Cs
Atomic electron affinity: 46 kJ/mol

He
Atomic electron affinity: no stable anion

Nb
Atomic electron affinity: 89 kJ/mol

Ni
Atomic electron affinity: 112 kJ/mol